First-principles data

crystal	symmetry	system	functional	remark	result	observed
rhombohedral Pa2Se2S	#166	-	r2SCAN+rVV10	-	formation energy per atom -1.66 eV/atom	-
hexagonal ScWC2	#194	(10-12) surface plane, another cut	r2SCAN	-	E_surf 2.21 J/m2	-
monoclinic SnSiO4	#13	-	PBEsol	-	total (electronic + ionic) dielectric constant 12.9	-
monoclinic Ag2Al2SeS3	#5	F incorporated on the S sublattice, site 4c at 0.25 0.27 0.7	r2SCAN with HSE06 band edges	-	E(−/+) - E_VBM 2.10 eV; E_CBM - E(−/+) 0.81 eV	-
La12Ni6Ag	Im-3	-	r2SCAN	-	La 5d contribution to N(EF) in states per eV per La atom 1.02; La 4f contribution to N(EF) in states per eV per La atom 0.098; Ni 3d contribution to N(EF) in states per eV per Ni atom 0.26; Ag 4d contribution to N(EF) in states per eV per Ag atom 0.051	-
orthorhombic SnBr2	#62	-	r2SCAN+rVV10	-	cell length a 8.567 Å; unit-cell edge length b 4.188 Å; c 10.45 Å; ρ 4.936 g/cc; mean nearest-neighbor separation 2.813 Å; shortest Sn–neighbor distance in the first coordination shell 2.782 Å	a = 8.394, b = 4.237, c = 10.525 Å (X-ray powder diffraction, on the paper's own axes), density = 4.92 g/cm³
TiAl on 6H-SiC(000-1)	-	-	r2SCAN	-	specific interfacial energy 0.69 J/m2	-
hexagonal Ba3MnTi2O9	#186	-	r2SCAN+U	-	vibrational free energy F_vib at T = 50 K 60 meV atom⁻¹; vibrational free energy F_vib at T = 100 K 59 meV atom⁻¹; vibrational free energy F_vib at T = 200 K 49 meV atom⁻¹; vibrational free energy F_vib at T = 298 K 31 meV atom⁻¹; vibrational free energy F_vib at T = 600 K -61 meV atom⁻¹; vibrational free energy F_vib at T = 1000 K -239 meV atom⁻¹	-
monoclinic Ba2Ag(BO3)2	#12	at 300 K	r2SCAN	-	single-grain lattice thermal conductivity κl (a axis, 100 nm grain) 1.4 W/mK; lattice thermal conductivity along the b axis within a single 100 nm grain 3.3 W/mK; phonon thermal conductivity in the c direction inside one 100 nm grain 2.1 W/mK	-
tetragonal Al2SbAs	#115	1 + 1 superlattice	r2SCAN	-	ρ 3.995 g/cc; mean nearest-neighbor separation 2.536 Å; cell length a 4.191 Å; c 5.933 Å; mean nearest-neighbour (NN) distance of arsenic for a coordination number of 4 2.504 Å; mean nearest-neighbour (NN) distance of antimony for a coordination number of 4 2.634 Å	-
orthorhombic As2S5	#43	-	r2SCAN+rVV10	-	electric field gradient (EFG) Vzz at arsenic nuclei -18.2 ×10²¹ V/m²; quadrupole asymmetry parameter for arsenic 0.16; As NQCC (absolute value) 137 MHz; highest NQR transition frequency for As 68.6 MHz	-
Zr3Pd2In	P4/mmm	-	r2SCAN	-	n(Zr 4d) per atom summed over filled states 3.0; occupied Zr 4d band centre relative to EF -2.06 eV; n(Pd 4d) per atom summed over filled states 9.2; occupied Pd 4d band centre relative to EF -3.84 eV; n(In 5s) per atom summed over filled states 1.1; occupied In 5s band centre relative to EF -6.01 eV	-
Sc4C2SSe	P-6m2	-	LDA	-	theoretical energy band gap 0.00 eV	-
fcc Pt (111) on hexagonal GaS (0001)	-	-	r2SCAN+rVV10	this method failed a lab check: work of separation	work of separation 0.757 J/m2	-
tetragonal AgCuHgPbTe4	#82	-	PBEsol	without LO-TO splitting	highest optical phonon frequency at Γ 177 cm⁻¹	-
tetragonal K2NaNbSe4	#121	(100) surface plane, 12.0 Å film	PET-OMat-S+D3(BJ) (machine-learned potential)	-	E_surf 0.33 J/m2	-
triclinic Sb2SeTe2	#2	two-dimensional structure, 1 layer	HSE06+D3	-	cleavage energy 0.25 J/m2	-
monoclinic BaZn2(AsO4)2	#14	Al incorporated on the Zn sublattice, site 4e at 0.08 0.69 0.06	DD-RSH-CAM	-	E(−/+) - E_VBM 6.68 eV; E_CBM - E(−/+) 1.17 eV	-
cubic CuCr4GeS8	#216	-	r2SCAN	-	shear modulus G 36.1 GPa; E 95.0 GPa; ν 0.31; ρ 4.00 g/cc; incompressibility K 85.0 GPa; elastic anisotropy (universal index) 0.01	-
orthorhombic BaCaRh2In4	#38	-	r2SCAN	-	absorptive part of the interband relative permittivity at 0.5 eV 47; absorptive part of the interband relative permittivity at 0.75 eV 32; absorptive part of the interband relative permittivity at 1 eV 28; absorptive part of the interband relative permittivity at 1.25 eV 26; absorptive part of the interband relative permittivity at 1.5 eV 21; absorptive part of the interband relative permittivity at 2 eV 13	-
monoclinic Rb3NaPu2Se6	#12	-	r2SCAN+rVV10	-	Bader volume averaged over Rb sites 28.6 Å^3; Bader volume averaged over Na sites 9.9 Å^3; Bader volume averaged over Pu sites 20.3 Å^3; Bader volume averaged over Se sites 39.1 Å^3	-
monoclinic Sc3PdGe3	#12	-	r2SCAN	-	volume-normalized absorption cross section of a small nanosphere in water (400–700 nm) 14 μm²/μm³; volume-normalized absorption cross section of a small nanosphere in water (700–1350 nm) 6.8 μm²/μm³	-
monoclinic Li2TbSbS4	#10	-	HSE06	4f levels left out	theoretical energy band gap 1.99 eV	-
tetragonal RbK3H4	#139	-	HSE06	-	theoretical minimum direct band gap 4.14 eV; theoretical SOC-corrected band gap 4.14 eV	-